DFT results

We ran a learned potential, harmonic, on a structure that the potential relaxed and DFT didn't on NaBF4 (space group I41/a) and found that its ratio of the lowest phonon gap's upper edge to its lower (1 if there is no gap) by a learned potential is 1.53, its zero-point energy by a learned potential is 78.9 meV per atom and its vibrational entropy at 298 K by a learned potential is 130.2 J/(mol K). As measured, NaBF4 (Cmcm) has a standard entropy of 145.3 J/(mol K) (298.15 K, evaluated compilation).